First-principles data

Within r²SCAN, YScPdCu in F-43m is found to have a reflectivity for light of wavelength 450 nm of 27 %, a reflectivity for light of wavelength 550 nm of 50 %, a reflectivity for light of wavelength 633 nm of 57 % and a reflectivity for light of wavelength 650 nm of 58 %.
Pb₂MgIrO₆ in P2₁/c, monoclinic was studied in r²SCAN, where its magnitude of the Ir spin magnetic moment with spin-orbit coupling equals 0.84 μ_B and its magnitude of the O spin magnetic moment with spin-orbit coupling equals 0.13 μ_B.
Within r²SCAN+rVV10, AgBi₂Se₄ in C2/m, monoclinic is found to have a worst-axis resistivity scaling figure of merit ρ0 × λ of 42.5 ×10⁻¹⁶ Ω m².
Within r²SCAN, BaCu₂(TeO₃)₂Cl₂ in P2₁, monoclinic is found to have a magnitude of the Cu spin magnetic moment with spin-orbit coupling of 0.65 μ_B.
Within r²SCAN+rVV10 and r²SCAN, Cu₂Ga₂Te₃Se in C2, monoclinic is found to have a 11 component of the elastic stiffness tensor in Voigt notation of 99.1 GPa, a 12 component of the elastic stiffness tensor in Voigt notation of 48.5 GPa, a 13 component of the elastic stiffness tensor in Voigt notation of 35.7 GPa, a 22 component of the elastic stiffness tensor in Voigt notation of 85.5 GPa, a 23 component of the elastic stiffness tensor in Voigt notation of 49.2 GPa and a 33 component of the elastic stiffness tensor in Voigt notation of 98.3 GPa.
Within r²SCAN+rVV10, C8H10CdK2N2 in C2/c is found to have a cell volume per atom of 13.4 Å3/atom. Measurements on C8H10CdK2N2 (C2/c) find a volume of 14.43 Å³/atom (170 K, diffraction).
InGaAl₂Sb₂As₂ in P2, monoclinic (1 + 1 superlattice) was studied in OFR2 (remark: doubtful: it includes the strain energy of another functional's geometry), where its ΔHf equals 0.00 eV per atom.
C₁₆H₂₈Cl₂N₄NiO₈ in P1̄, triclinic was studied in r²SCAN+rVV10, where its ΔHf equals -0.16 eV per atom.
Li₃YbSb₂ in P3̄m1, trigonal was studied in r²SCAN, where its EFG Vzz (Sb) equals 6.27 ×10²¹ V/m², its antimony electric field gradient (EFG) asymmetry parameter equals 0.01, its absolute value of eQV_zz/h at the antimony nucleus equals 82.3 MHz and its highest nuclear quadrupole resonance frequency of antimony equals 24.7 MHz.
Mn₆SSe₂Te₃ in Pm, monoclinic (on the lattice of Mg6SSe2Te3) was studied in AM05, where its calculated band-gap energy equals 0.00 eV.
Within r²SCAN, YAu₄Ge₂ in Cmmm, orthorhombic is found to have a density of states at the Fermi level with spin-orbit coupling of 0.28 per eV per atom.
Within r²SCAN, NaAg₇Ta₈O₂₄ in R3, rhombohedral is found to have a density of 8.02 g/cc, an E_hull (compound itself excluded from the hull) of 26 meV/atom and a cohesive energy of 6.11 eV per atom.
Within isotropic Eliashberg theory in r²SCAN, Sc5CO5 in C2/m is found to have a r2SCAN-based isotropic Migdal–Eliashberg critical temperature corrected for spin-orbit interaction where applicable of 0.0 K.
Within r²SCAN, Sr₂Ir₄Ga₃Sn in P4̄m2, tetragonal is found to have a NN Ir–Ga separation of 2.51 angstrom, a NN Ir–Sn separation of 2.60 angstrom and a NN Sr–Ir separation of 3.27 angstrom.
Within r²SCAN, YAuZn in Pnma, orthorhombic is found to have an Y 4d partial density of states at the Fermi level per eV per Y atom of 0.92, an Au 5d partial density of states at the Fermi level per eV per Au atom of 0.057 and a Zn 3d partial density of states at the Fermi level per eV per Zn atom of 0.007.
hcp Ti was studied in PBEsol+DMFT, where its largest paramagnetic-state d-shell local moment at long times equals 0.131 μ_B, its largest instantaneous d-electron local moment equals 1.679 μ_B and its quasiparticle mass renormalisation equals 1.212.
Sr₂AlOsO₆ in Fm3̄m, cubic was studied in r²SCAN, where its NN Al–O separation equals 1.90 angstrom, its NN Os–O separation equals 1.96 angstrom and its NN Sr–O separation equals 2.73 angstrom.
Within r²SCAN, Pd₅CuGa₆ in Cmmm, orthorhombic is found to have a NN Cu–Ga separation of 2.63 angstrom and a NN Pd–Ga separation of 2.64 angstrom.
BeGaAlSe4 in I-4 was studied in HSE06, where its calculated minimum direct band gap equals 2.80 eV, its calculated Eg (with SOC) equals 2.66 eV and its calculated Eg^dir (with SOC) equals 2.66 eV.
Holes in Mg2SeS in P-4m2 was studied in r²SCAN + spin-orbit coupling, where its thermoelectric power (TEP) at 900 K with doping of 1e+18 per cubic centimetre equals 823 uV/K, its thermoelectric power (TEP) at 900 K with doping of 1e+19 per cubic centimetre equals 624 uV/K, its thermoelectric power (TEP) at 900 K with doping of 1e+20 per cubic centimetre equals 427 uV/K and its thermoelectric power (TEP) at 900 K with doping of 1e+21 per cubic centimetre equals 233 uV/K.
RhCu₂Al in I4/mmm, tetragonal was studied in MACE-MPA-0 (machine-learned potential), where its lowest optical phonon frequency at Γ (imaginary shown as negative) equals 129.9 cm^-1.
RbCuSb₂Cl₈ in P1̄, triclinic was studied in r²SCAN+rVV10, where its occupation n_5p per Sb atom equals 2.0, its occupation n_3p per Cl atom equals 5.5 and its occupied Cl 3p band center relative to the valence band maximum equals -3.44 eV.
Within HSE06, NaAg₃ZrSe₄ in P4̄3m, cubic is found to have a c44 of 8.37 GPa, a Poisson's ratio (Voigt–Reuss–Hill average) of 0.330, a longitudinal wave speed cL in a polycrystal of 2.989 km s⁻¹, a transverse acoustic velocity vT in polycrystalline form of 1.505 km s⁻¹ and an elastic Debye temperature θD of 164.5 K.
CsRuP₂O₇ in C2, monoclinic was studied in r²SCAN, where its CBM effective mass equals 24.00 m0.